We ran DFT-r2SCAN on Pd3In in Pm-3m and found that its bulk modulus is 161 GPa. We ran DFT-r2SCAN on Ti2NiAl7 in I4/mmm and found that its bulk modulus is 122 GPa. When Hg<sub>2</sub>STe in P3m1, No. 156 is calculated with DFT-PBEsol, the bulk modulus is 48 GPa. We ran PET-OMAD-S+D3(BJ) (machine-learned potential) on Bi<sub>6</sub>Te<sub>5</sub>Se in P3m1, No. 156 and found that its bulk modulus is 44 GPa. When ZrPd2Si2 in I4/mmm is calculated with DFT-r2SCAN, the bulk modulus is 173 GPa. When the Ta-Mo compound Ta<sub>3</sub>Mo in P4/mmm, No. 123 is calculated with DFT-PBEsol, the bulk modulus is 224 GPa. When zinc-blende AlP in F-43m is calculated with DFT-PBEsol, the bulk modulus is 87 GPa. When AlP (F-43m) is measured, the bulk modulus is 95 GPa. When tungsten vanadium nitride (WVN<sub>2</sub>) in P-6m2, No. 187 is calculated with PET-OMAD-S (machine-learned potential), the bulk modulus is 337 GPa. When lead fluoride (PbF<sub>2</sub>) in Fm-3m, No. 225 is calculated with DFT-PBEsol, the bulk modulus is 77 GPa. Measurements on it find a bulk modulus of 61.07 GPa (fluorite, single crystal, 300 K, adiabatic, ultrasonic pulse). When RhCuAl2 in Fm-3m is calculated with DFT-PBE, the bulk modulus is 154 GPa. When bcc Ta is calculated with DFT-PBEsol, the bulk modulus is 209 GPa. In the lab, it shows a bulk modulus of 200 GPa. We ran DFT-PBE on hafnium rhenium carbide (HfReC<sub>2</sub>) in P6<sub>3</sub>/mmc, No. 194 and found that its bulk modulus is 304 GPa. We ran DFT-r2SCAN on Sr2Ru3RhSi4 in P-4m2 and found that its bulk modulus is 85 GPa. We ran DFT-r2SCAN on the Sc-Co-Al compound ScCoAl<sub>5</sub> in I4/mmm, No. 139 and found that its bulk modulus is 105 GPa. When the Al-Ag compound Al<sub>3</sub>Ag in Pm-3m, No. 221 is calculated with PET-OMAD-S (machine-learned potential), the bulk modulus is 91 GPa. When half-Heusler NiScSb in F-43m, No. 216 is calculated with DFT-PBEsol, the bulk modulus is 115 GPa. We ran DFT-PBEsol on zinc-blende AlAs in F-43m, No. 216 and found that its bulk modulus is 72 GPa. Experiment gives it a bulk modulus of 77.9 GPa (zincblende). When potassium lithium iridium fluoride (K<sub>2</sub>LiIrF<sub>6</sub>) in Fm-3m, No. 225 is calculated with DFT-r2SCAN, the bulk modulus is 57 GPa. When the Li-Mg compound LiMg in P-6m2, No. 187 is calculated with DFT-PBEsol, the bulk modulus is 26 GPa. We ran DFT-PBE on A15 GaNb<sub>3</sub> in Pm-3n, No. 223 and found that its bulk modulus is 164 GPa. Measurements on GaNb3 (Pm-3n) find a bulk modulus of 198 GPa (powder). We ran DFT-PBEsol on the Nb-W compound NbW<sub>3</sub> in Fm-3m, No. 225 and found that its bulk modulus is 290 GPa. When beta-Si3N4 in P63/m is calculated with DFT-PBE, the bulk modulus is 233 GPa. Experimentally, it has a bulk modulus of 234 GPa (β, ceramic, hot-pressed, textured). When Mo3Ag in Pm-3m is calculated with DFT-PBEsol, the bulk modulus is 245 GPa. When bcc V is calculated with DFT-PBEsol, the bulk modulus is 197 GPa. Experimentally, it has a bulk modulus of 161.9 GPa (isothermal). We ran DFT-r2SCAN on Sc<sub>2</sub>BaOF<sub>6</sub> in Amm2, No. 38 and found that its bulk modulus is 84 GPa. When zinc-blende GaAs in F-43m, No. 216 (under 3 GPa pressure) is calculated with DFT-PBEsol, the bulk modulus is 83 GPa. As measured, GaAs (F-43m) at ambient pressure has a bulk modulus of 75.4 GPa (single crystal, 298 K, from single-crystal elastic constants). We ran DFT-PBEsol on TaSiC2 in P-4m2 and found that its bulk modulus is 205 GPa. When La3YO4I4 in I4mm is calculated with PBE+D3(BJ), the bulk modulus is 33 GPa. When GaCs<sub>2</sub>IBr<sub>6</sub> in C2/c, No. 15 is calculated with r2SCAN+rVV10, the bulk modulus is 12 GPa. We ran DFT-PBEsol on mercury zinc telluride (HgZnTe<sub>2</sub>) in R3m, No. 160 and found that its bulk modulus is 45 GPa. We ran DFT-r2SCAN on ZrCu5 in F-43m and found that its bulk modulus is 156 GPa. We ran DFT-r2SCAN on Mn4AlB4 in Immm and found that its bulk modulus is 156 GPa.